Calculated properties

[r2SCAN] monoclinic CuAuSe4 [P2_1/m, no. 11]: E_above_hull = 0.0 meV per atom, cohesive energy of the solid = 3.02 eV/atom, ρ = 7.06 g/cm^3, formation energy per atom including spin-orbit coupling = -0.119 eV/atom
[G0W0 with spin-orbit coupling] triclinic CsSb2S4 [P-1, no. 2]: computed energy gap = 2.12 eV [measured: optical gap 2.05 eV (at an unstated temperature)]
[LAK] α-calcium silicon nitride: V/N = 12.2 Å3/atom [measured: volume 12.11 Å³/atom (150 K, diffraction)]
[HSE06+SOC] orthorhombic Mg14CdZnO16 [Pmmm, no. 47], hole-type charge carriers: Seebeck coefficient (1e+18 cm⁻³ doping, 900 K) = 619 μV/K, Seebeck coefficient (1e+19 cm⁻³ doping, 900 K) = 420 μV/K, Seebeck coefficient (1e+20 cm⁻³ doping, 900 K) = 222 μV/K, Seebeck coefficient (1e+21 cm⁻³ doping, 900 K) = 43 μV/K
[r2SCAN] hexagonal ZrRu3B2 [P6/mmm, no. 191] (remark: metallic, and in good metals electrons carry most of the heat): Pugh ratio (K/G) = 2.22, speed of sound (longitudinal) = 6.82 km s⁻¹, transverse sound velocity = 3.62 km s⁻¹, average elastic wave velocity vm = 4.04 km s⁻¹, Debye temperature (ΘD) = 518 K, minimum phonon thermal conductivity = 1.4 W/(m·K)
[r2SCAN] Sr5Zr3F22 [P21212]: second-order elastic constant C11 = 152 GPa, second-order elastic constant C12 = 55.5 GPa, second-order elastic constant C13 = 60.5 GPa, second-order elastic constant C22 = 117 GPa, second-order elastic constant C23 = 61.7 GPa, second-order elastic constant C33 = 93.9 GPa
[r2SCAN+rVV10] orthorhombic CsLiNpSe3 [Cmcm, no. 63]: avg. Bader vol. (Cs) = 37.7 Å3, avg. Bader vol. (Li) = 3.5 Å3, avg. Bader vol. (Np) = 20.5 Å3, avg. Bader vol. (Se) = 38.7 Å3
[HSE06] InSi5 [P4/mmm]: softest optical mode frequency at q = 0 (negative if unstable) = 21.21 1/cm
[r2SCAN] orthorhombic Ca5In2Si2 [Cmce, no. 64]: interband part of Im ε(ω) at a photon energy of 3 eV = 11, interband part of Im ε(ω) at a photon energy of 5 eV = 4.4
[r2SCAN] orthorhombic Ba4ZnIr2O10 [Cmc2_1, no. 36]: E_form = -2.04 eV/atom
[r2SCAN] monoclinic MnAu6Sn [C2/m, no. 12]: computed band gap with SOC = 0.00 eV
[r2SCAN] orthorhombic In8GaBi2 [Immm, no. 71]: ρ × λ (worst axis) = 17.0 ×10⁻¹⁶ Ω m²
[PBEsol] trigonal Na2TiF6 (sodium fluorotitanate) [P-31m, no. 162] (remark: without LO-TO splitting): top zone-centre optical mode = 593 1/cm
[r2SCAN+rVV10] monoclinic K3IBr6 [P2_1/c, no. 14]: potassium 3p occupation number per atom = 6.0, VBM-referenced center of mass of the occupied K 3p partial DOS = -12.12 eV, iodine 5p occupation number per atom = 4.2, bromine 4p occupation number per atom = 5.5, VBM-referenced center of mass of the occupied Br 4p partial DOS = -1.36 eV
[r2SCAN] tetragonal SrLa3V4O16 [P-4m2, no. 115]: V/N = 15.3 Å3/atom
[r2SCAN] orthorhombic W3Mn3B4 [Amm2, no. 38]: magnetization M = 0.00 Bohr magnetons per atom
[r2SCAN+rVV10] monoclinic ZnIn2Se2S2 [C2, no. 5], T = 600 K: lattice thermal conductivity κL = 2.8 W/(m·K), lattice thermal conductivity κ_pure of isotopically pure material = 2.9 W/(m·K), lattice thermal conductivity at a grain size of 100 nm = 1.9 W/(m·K), phonon thermal diffusivity Dph = 1.8 mm²/s, ρc_v = 1.61 MJ/(m³ K), anharmonic linewidth/frequency (heat-capacity-weighted, %) = 3.0
[r2SCAN] orthorhombic Hf2CuGa [Amm2, no. 38]: DOS at EF with SOC = 0.76 per eV per atom
[r2SCAN+rVV10] two-layer Ta3IrSe8 slab (remark: this method failed a lab check: work of separation): separation energy per unit area = 0.337 J m⁻²
[r2SCAN] WRhPt [I4mm]: ρ × λ (worst axis) = 19.6 ×10⁻¹⁶ Ω m²
[r2SCAN] hexagonal ScPtSi [P-6m2, no. 187]: ρ × λ (worst axis) = 22.1 ×10⁻¹⁶ Ω m²
[r2SCAN shifted to the HSE06 gap] tetragonal ZnGeN2 (zinc germanium dinitride) [I-42d, no. 122]: refractive index perpendicular to the c axis at 589 nm = 2.33, refractive index along the c axis at 589 nm = 2.34 [measured: ZnGeN2 (Pna21): refractive index 2.34 (film, at 632.8 nm, in the basal plane, TM guided mode, assumed to be n_y), refractive index 2.46 (film, at 632.8 nm, along c, ellipsometry)]
[PET-OMat-S (machine-learned potential)] MnNi8Cu2 [C2/m]: modulus of rigidity (Hill average) = 78.90 GPa, Hill-averaged Young's modulus = 205.0 GPa, ν_VRH = 0.299, longitudinal wave velocity of the polycrystalline aggregate = 5.571 km s⁻¹, shear sound speed (polycrystalline) = 2.984 km s⁻¹, θD from elastic constants = 444.8 K
[r2SCAN] monoclinic SrRuO3 (monostrontium ruthenate) [Cm, no. 8]: largest spin magnetic moment in an atom-centered sphere = 0.91 μ_B [measured: SrRuO3 (Pnma): ordered moment 1.4 μB (for Ru, neutron powder diffraction)]
[r2SCAN+rVV10] Ga2Te2S [Imm2]: zz component of the Ga electric-field-gradient tensor in its principal axis system = -5.76 ×10²¹ V/m², ηQ(Ga) = 0.01, Ga quadrupolar coupling magnitude = 23.8 MHz, max. NQR freq. (Ga) = 11.9 MHz, zz component of the Te electric-field-gradient tensor in its principal axis system = -26.9 ×10²¹ V/m², ηQ(Te) = 0.21
[r2SCAN+SOC] GaAl2CrS6 [C2/c]: magnetocrystalline anisotropy energy per unit volume = 0.014 MJ/m³, magnetic anisotropy energy (MAE) = 0.017 meV per magnetic atom, spin-only saturation magnetization μ₀M_s = 0.18 T
[HSE06] trigonal TiSnPt3Se10 [P3m1, no. 156]: computed energy gap = 0.00 eV
[OFR2] fluorite-type PtSn2, biaxially strained by +2% in the (111) plane: electronic density of states near the Fermi level (within about 0.2 eV) = 0.357 states/eV per atom, ⟨vF⟩ = 8.501 10⁵ m/s, E_strain = 8.272 meV per atom, average in-plane normal stress (+ tensile, − compressive) = 2.725 GPa
[PET-MAD-S 1.6+D3(BJ) (machine-learned potential)] hexagonal LaFI2 [P6_3/mmc, no. 194]: softest optical mode frequency at q = 0 (negative if unstable) = 16.00 1/cm
[r2SCAN] cubic CuGa5O8 [F-43m, no. 216]: incompressibility = 188 GPa
[r2SCAN] orthorhombic LaNi2Al5 [Immm, no. 71]: root-mean-square displacement of lanthanum atoms along a at 298 K = 0.071 angstrom, RMS atomic displacement (La, b axis, 298 K) = 0.089 angstrom, rms displacement of La along c at 298 K = 0.080 angstrom, root-mean-square displacement of nickel atoms along a at 298 K = 0.072 angstrom, RMS atomic displacement (Ni, b axis, 298 K) = 0.070 angstrom, rms displacement of Ni along c at 298 K = 0.072 angstrom
[HSE06] monoclinic BaTiNb2O8 [C2/m, no. 12]: E_form = -2.94 eV/atom